| compound | space group | case | method | remark | result | experimental value |
|---|---|---|---|---|---|---|
| GaS | - | sheet, two layers, parallel, S over a hollow | PET-MAD-S 1.6+D3(BJ) (machine-learned potential) | - | binding energy per unit area between the two layers 0.298 J/m^2 | - |
| TaWSi4 | P6_222, #180 | nonmagnetic calculation | r²SCAN | - | ΔEf -0.3 eV per atom | - |
| iron(III) tantalate (FeTaO4) | P2/c, #13 | - | r²SCAN+U | - | volumetric mass density 7.61 g/cm³; decomposition energy (negative if stable) -19 meV/atom | - |
| B2 TiRu | Pm-3m, #221 | biaxially strained by +1% in the (001) plane | GGA-PBE | - | in-plane ρλ product 14.91 10⁻¹⁶ Ω m²; c-axis resistivity–mean free path product 14.66 10⁻¹⁶ Ω m²; elastic strain energy 4.050 meV/atom; average in-plane normal stress (+ tensile, − compressive) 4.430 GPa | - |
| CaMnAs | P4/nmm, #129 | - | GGA-PBE | - | ΔEf -0.6 eV per atom | - |
| NaCl-type lanthanum nitride | - | - | r²SCAN | - | ΔEf -1.5 eV per atom | formation enthalpy -71.5 kcal/mol, or -1.55 eV/atom (298 K) |
| ZrMn6Sn6 | P6/mmm, #191 | - | r²SCAN | - | volumetric mass density 7.69 g/cm³; decomposition energy (negative if stable) 7 meV/atom; cohesive energy Ec 3.57 eV per atom; total DOS at the Fermi energy 0.75 per eV per atom | - |
| Na2CoP2O7 | C2/c | element: Na | r²SCAN | - | E_hull after complete Na extraction 61 meV/atom | - |
| Ba3Zr3O6(BO3)2 | P-62m, #189 | - | r²SCAN | - | theoretical band gap Eg 4.4 eV | - |
| gamma-titanium aluminide | - | biaxially strained by -1.5% in the (001) plane | revPBE | - | atomic volume 16 A^3/atom | - |
| sodium tetrafluoroaluminate (NaAlF4) | Cmcm, #63 | - | r²SCAN+rVV10 | - | elastic shear modulus 46 GPa; modulus of elasticity 115 GPa | - |
| CsPdCl3 | Ibam, #72 | - | r²SCAN | - | theoretical smallest valence-to-conduction band separation at the same k-point 1.74 eV | - |
| CdZnTe2 | R3m, #160 | (11-20) surface plane, d_slab = 4.5 Å | GGA-PBE | - | theoretical smallest direct gap 2.096 eV | - |
| CeB2C | R-3m, #166 | - | r²SCAN | - | total magnetic moment per atom 0.0 Bohr magnetons per atom | - |
| LaCoSiH | P4/nmm, #129 | - | r²SCAN | - | total magnetic moment per atom 0.0 Bohr magnetons per atom | - |
| SrAlSi | P-6m2, #187 | - | PET-MAD-S 1.6 (machine-learned potential) | - | atomic volume 25 A^3/atom | - |
| Ag3Pb | Pm-3m | - | PW91 | doubtful | D(E) averaged from about 0.4 eV below to about 0.4 eV above EF 0.292 states/eV per atom | - |
| Cu7O8 | P2/m, #10 | - | r²SCAN | - | volumetric mass density 5.38 g/cm³; cohesive energy Ec 4.03 eV per atom; total DOS at the Fermi energy 0.18 per eV per atom | - |
| Pt/Ru(0001), 90 °C | - | - | RPBE | - | energy change of the most favourable swap with the second atomic layer 0.93 eV | - |
| GaH2Br5 | P1, #1 | - | r²SCAN+D4 | - | atomic volume 28 A^3/atom | - |
| cuprite (cuprous oxide) | - | at 20 GPa | GW (G₀W₀@PBE) | - | theoretical smallest direct gap 0.659 eV | Cu2O (Pn-3m) at ambient pressure: band gap 2.1 eV (298 K) |
| CaBe2N2 | I4/mcm, #140 | - | r²SCAN | - | atomic volume 10 A^3/atom | volume 10.64 Å³/atom (diffraction) |
| stannous chloride (SnCl2) | Pmn2_1, #31 | - | r²SCAN+rVV10 | - | ΔEf -1.2 eV per atom | SnCl2 (Pnma): formation enthalpy -325.1 kJ/mol (298 K, tabulated standard enthalpy of formation) |
| boron phosphide (BP) | P6_3/mmc, #194 | - | PBE+D3 | - | atomic volume 10 A^3/atom | BP (F-43m): volume 11.68 Å³/atom (diffraction) |